DFT results

Formula  Space group  System  Functional  Remark  Result  experiment
ZnVO3  C2/c, monoclinic  -  spin-polarised G0W0@HSE06 (with r2SCAN+U's spin-orbit coupling added)  -  energy separation between spin-up and spin-down conduction band minima from one-shot GW on HSE06 with spin-orbit interaction 0.50 eV; HSE06+G0W0 band gap with spin-orbit coupling 2.12 eV; E(lowest empty d) − E_CBM (G₀W₀/HSE06 + SOC) 0.00 eV  -
PdPtGe2  Pmc21  -  r2SCAN  -  mean interband ε″ (800–2500 nm) 31  -
monoclinic double perovskite strontium cobalt tungstate  -  -  r2SCAN+U  -  centroid of the Sr-projected phonon DOS 129 1/cm; centroid of the Co-projected phonon DOS 212 1/cm; centroid of the W-projected phonon DOS 196 1/cm; centroid of the O-projected phonon DOS 416 1/cm  -
Y6C2O3N  C2/m, monoclinic  -  r2SCAN  -  real part of the relative permittivity at 633 nm 5.4; imaginary relative permittivity (2nk) at 633 nm 3.6  -
aluminum nitride  -  Hf replacing Al complexed with Zn replacing Al  r2SCAN  -  (+/0) defect level above the top of the valence band 0.07 eV; (0/−) defect level above the top of the valence band 4.78 eV  -
Ta8Ru3In  P4/mmm, tetragonal  -  MACE-MPA-0 (machine-learned potential)  -  stiffness matrix element C44 78.54 GPa; polycrystalline Poisson's ratio ν (Hill average) 0.386; polycrystalline longitudinal sound velocity 4.364 km s⁻¹; v_t (polycrystal) 1.879 km s⁻¹; Debye temperature derived from elastic moduli 243.9 K  -
Hf5Co6Al  Immm, orthorhombic  -  r2SCAN  -  magnetic polarization J 0.32 T; spin polarisation at the Fermi level 90 %  -
Co2Ni9Zn  P4/mmm, tetragonal  -  r2SCAN+SOC  -  m_L(Co) with spins along the c direction 0.078 Bohr magnetons; local orbital moment on Co for spin quantisation along the a axis 0.081 Bohr magnetons  -
Be2TeSe  I-42d  holes  HSE06+SOC  -  Seebeck coefficient S at T = 900 K and doping concentration 1e+18 cm⁻³ 636 uV/K; Seebeck coefficient S at T = 900 K and doping concentration 1e+19 cm⁻³ 439 uV/K; Seebeck coefficient S at T = 900 K and doping concentration 1e+20 cm⁻³ 250 uV/K; Seebeck coefficient S at T = 900 K and doping concentration 1e+21 cm⁻³ 102 uV/K  -
LaAuGa  Imm2, orthorhombic  -  r2SCAN  -  cell volume per atom 23.2 Å3/atom  -
BaCaMnTe3  Pnma, orthorhombic  evaluated at temperature T = 300 K  r2SCAN+rVV10  -  force from third-order IFCs as % of that from second-order IFCs at classical thermal displacements 22; four-phonon percentage of the total scattering rate of heat-carrying phonons 10; off-diagonal contribution to lattice thermal conductivity in percent 18  -
T′-lanthanum cuprate(103) surface  I4/mmm, tetragonal  -  r2SCAN  -  surface energy σ 0.89 J m-2  -
KFe2(HSeO3)(SeO3)3  P2, monoclinic  -  r2SCAN+U  -  modulus of rigidity 25.9 GPa; modulus of elasticity 65.0 GPa; Poisson ratio 0.25; crystallographic density D_x 3.90 g cm⁻³; modulus of hydrostatic compression 42.8 GPa; universal anisotropy factor A_U 0.64  -
manganese(III) sulfate  R-3, rhombohedral  -  r2SCAN+U  -  separation of the two highest valence bands in the VBM spin channel 0.00 eV  -
YCuAg3Zn2  Fmm2  -  PET-OMat-S (machine-learned potential)  -  B_0 88 GPa  -
cubic Sr2CaWO6  -  -  HSE06  -  calculated E_g 4.28 eV  Sr2CaWO6 (P21/c): optical gap = 3.6 eV (at room temperature, from the onset of optical absorption)
amorphous Ti33.33O66.67 (at.%)  -  Zr replacing Ti, average over sites, Fermi level at the VBM, μ_Zr and μ_Ti from the ω-phase metals  r2SCAN  the same calculation in HSE06 failed its lab check; a learned potential made the glass  formation energy of the defect with charge +1 -1.04 eV; formation energy of the defect with charge 0 -0.76 eV; formation energy of the defect with charge -1 2.15 eV  -
BaMg2(PO4)2  R-3  -  r2SCAN  -  single-axis rms displacement u_rms (Ba, 0 K) 0.040 Å; single-axis rms displacement u_rms (Mg, 0 K) 0.049 Å; single-axis rms displacement u_rms (P, 0 K) 0.039 Å; single-axis rms displacement u_rms (O, 0 K) 0.055 Å  -
Mn3Si3O10  C2/c, monoclinic  -  r2SCAN+U shifted to the HSE06 gap  -  direct optical absorption onset E_onset at 1 μm⁻¹ 3.13 eV; calculated absorption onset relative to the band gap 0.04 eV; direct optical absorption onset E_onset at 10 μm⁻¹ 3.22 eV; absorption coefficient at 589 nm from direct transitions 0.00 per μm; η_max of an ideal 0.5 μm thick solar cell (direct transitions only) 2.6 %  -
Ba4Pd2Bi5  P2/m  -  r2SCAN+rVV10  -  cell volume per atom 34.4 Å3/atom  -
KAg2BiCl6  R3, rhombohedral  -  r2SCAN+SOC  -  valence-band spin splitting 8 meV; valence-band linear Rashba/Dresselhaus spin-splitting coefficient 0.15 eV Å; spin-orbit-induced spin splitting in the conduction band 59 meV  -
glaserite-type K3YbV2O8  -  -  r2SCAN shifted to the HSE06 gap  -  static refractive index n(0) 1.71; optical dielectric constant 2.93; 589 nm refractive index 1.73; Δn(λ → ∞) 0.049; Δn at 589 nm 0.049; Abbe number 53  -
MgSnO3  Pnma  -  HSE06  -  calculated E_g 4.06 eV  MgSnO3 (phase not stated): optical gap = 3.38 eV (film, direct allowed, spray-deposited from 1:1 Mg:Sn solution, annealed at 500 C, Tauc plot)
BaZnGe  P6_3/mmc, hexagonal  -  r2SCAN  -  a-axis resistivity at 300 K 53 μΩ cm; ρ_c(300 K) 160 μΩ cm  -
F-43m GaAs(110) on P42/mnm MnF2(100)  -  -  r2SCAN+rVV10  -  work of interfacial separation 0.45 J m-2; shortest nearest-neighbour distance across the interface 1.96 Å; interface dipole Δ -0.17 eV  -
Au4In4BiSb  P-3m1, trigonal  superlattice, 1/1 stacking  rMS-RPBEl  -  electronic DOS in a window of about ±0.4 eV centered on the Fermi energy 0.405 states/eV per atom  -
SrYMgZr2N5  P3m1, trigonal  -  r2SCAN  -  calculated E_g 0.85 eV  -
Ni5Ga4Al  P4/mmm, tetragonal  -  r2SCAN  -  Ni 3d orbital occupancy per atom 8.9; barycentre of the filled part of the Ni 3d band referenced to the Fermi energy -2.24 eV; Ga 4s orbital occupancy per atom 1.1; barycentre of the filled part of the Ga 4s band referenced to the Fermi energy -7.90 eV; Ga 4p orbital occupancy per atom 2.4; barycentre of the filled part of the Ga 4p band referenced to the Fermi energy -4.80 eV  -
Ca4InO5  I4/m, tetragonal  -  r2SCAN  -  CIELAB lightness L* 38; CIE a* 3; yellowness (b*) -6; CIELAB chroma C* 7  -
Cu3Au-type Pt3Cd  -  +1.6% (001) biaxial strain, out-of-plane dimension fixed  GAM  -  min. optical phonon freq. at Γ (imag. as negative) 112.5 1/cm  -
TiMnSn  P6_3/mmc, hexagonal  -  r2SCAN  -  titanium 3d density of states at the Fermi energy per eV per titanium atom 0.88; manganese 3d density of states at the Fermi energy per eV per manganese atom 0.50; tin 5s density of states at the Fermi energy per eV per tin atom 0.023; tin 5p density of states at the Fermi energy per eV per tin atom 0.23  -
cobalt hexafluorozirconate  R-3, rhombohedral  -  PBEsol+U  doubtful: the run may have ended in a false, metastable or unconverged electronic or spin state  maximum local spin moment 2.809 Bohr magnetons  -